## S2 Te1 (space group No. 5)
r2SCAN+rVV10 results
remark: without LO-TO splitting
top zone-centre optical mode: 413 cm⁻¹

## intermetallic Rh2PdZn3 (space group No. 123)
PET-OMat-S (machine-learned potential) results
remark: without LO-TO splitting
top zone-centre optical mode: 214 cm⁻¹

## zirconium titanium oxide (Zr3TiO8) (space group No. 215)
PBEsol results
remark: without LO-TO splitting
top zone-centre optical mode: 725 cm⁻¹

## barium tungsten oxide (Ba3W2O9) (space group No. 167)
r2SCAN results
remark: without LO-TO splitting
top zone-centre optical mode: 861 cm⁻¹

## B1 Na2 O5 U1 (space group No. 63)
r2SCAN+U results
remark: without LO-TO splitting
top zone-centre optical mode: 1317 cm⁻¹

## Mg2Zn2Se3Te (space group C2)
MACE-MPA-0 (machine-learned potential) results
remark: without LO-TO splitting
top zone-centre optical mode: 258 cm⁻¹

## Ba2MnO3 (space group C2/c)
r2SCAN+U results
remark: without LO-TO splitting
top zone-centre optical mode: 591 cm⁻¹

## intermetallic BaZnIn (space group No. 194)
PET-OMAD-S (machine-learned potential) results
remark: without LO-TO splitting
top zone-centre optical mode: 137 cm⁻¹

## BaOsO3 (space group Pm-3m), at 8 GPa
BEEF-vdW results
remark: without LO-TO splitting
top zone-centre optical mode: 588 cm⁻¹

## scandium yttrium sulfide (Sc2YS) (space group No. 166)
SevenNet-l3i5 (machine-learned potential) results
remark: without LO-TO splitting
top zone-centre optical mode: 220 cm⁻¹

## Sc3TiSn2N2 (space group P3m1)
HSE06 results
remark: without LO-TO splitting
top zone-centre optical mode: 501 cm⁻¹

## Ag1 Au1 Si1 Te4 Zn1 (space group No. 82)
r2SCAN results
remark: without LO-TO splitting
top zone-centre optical mode: 337 cm⁻¹

## zinc aluminum bismuth oxide (Zn2AlBiO6) (space group No. 146), under biaxial strain of -3% in the (11-20) plane, other dimensions fixed
PBEsol results
remark: without LO-TO splitting
top zone-centre optical mode: 662 cm⁻¹

## Ge1 Mn4 Si1 W2 (space group No. 123)
r2SCAN results
remark: without LO-TO splitting
top zone-centre optical mode: 349 cm⁻¹

## intermetallic Ag3Cu4 (space group No. 8)
PBEsol results
remark: without LO-TO splitting
top zone-centre optical mode: 232 cm⁻¹

## intermetallic RhPd4Zn5 (space group No. 123)
MACE-MPA-0 (machine-learned potential) results
remark: without LO-TO splitting
top zone-centre optical mode: 185 cm⁻¹

## hafnium silicide (Hf3Si2) (space group No. 127), +0.5% biaxial strain parallel to (001)
PBEsol results
remark: without LO-TO splitting
top zone-centre optical mode: 412 cm⁻¹

## Ca3Zr3WN8 (space group R-3m)
r2SCAN results
remark: has imaginary modes; without LO-TO splitting
top zone-centre optical mode: 699 cm⁻¹

## SnSiO4 (space group P-421m)
PBEsol results
remark: without LO-TO splitting
top zone-centre optical mode: 841 cm⁻¹

## yttrium scandium aluminum nitride (YScAl2N4) (space group No. 12), +2.4% biaxial strain parallel to (010)
r2SCAN results
remark: without LO-TO splitting
top zone-centre optical mode: 670 cm⁻¹

## magnesium cadmium mercury selenide (MgCd2Hg2Se5) (space group No. 12)
PET-OMAD-S (machine-learned potential) results
remark: without LO-TO splitting
top zone-centre optical mode: 204 cm⁻¹

## intermetallic SrAgZnGa2 (space group No. 119)
PET-OMAD-S (machine-learned potential) results
remark: without LO-TO splitting
top zone-centre optical mode: 193 cm⁻¹

## YGe3 (space group Cmcm), +0.8% biaxial strain in the (010) plane
PBEsol results
remark: without LO-TO splitting
top zone-centre optical mode: 253 cm⁻¹

## KH2C10O8S4 (space group P-1)
r2SCAN results
remark: without LO-TO splitting
top zone-centre optical mode: 1765 cm⁻¹

## barium lanthanum molybdenum oxide (Ba3La2MoO9) (space group No. 164)
r2SCAN results
remark: has imaginary modes; without LO-TO splitting
top zone-centre optical mode: 812 cm⁻¹

## potassium iron sulfide (KFeS2) (space group No. 15)
r2SCAN results
remark: without LO-TO splitting
top zone-centre optical mode: 390 cm⁻¹

## roquesite (CuInS2)
LDA results
remark: without LO-TO splitting
top zone-centre optical mode: 332 cm⁻¹
measured: highest zone-centre phonon = 328 cm⁻¹ (infrared spectroscopy)

## Ga3 N3 O1 Zn1 (space group No. 1)
r2SCAN results
remark: without LO-TO splitting
top zone-centre optical mode: 729 cm⁻¹

## Mn2Fe5Co (space group I4mm)
PET-OMat-S (machine-learned potential) results
remark: without LO-TO splitting
top zone-centre optical mode: 292 cm⁻¹

## intermetallic Zr6FeGa2 (space group No. 189)
r2SCAN results
remark: without LO-TO splitting
top zone-centre optical mode: 215 cm⁻¹

## Cl1 N3 (space group No. 36)
HSE06+D3 results
remark: without LO-TO splitting
top zone-centre optical mode: 2338 cm⁻¹

## scandium platinum boride (Sc2Pt6B) (space group No. 225)
MACE-MPA-0 (machine-learned potential) results
remark: without LO-TO splitting
top zone-centre optical mode: 583 cm⁻¹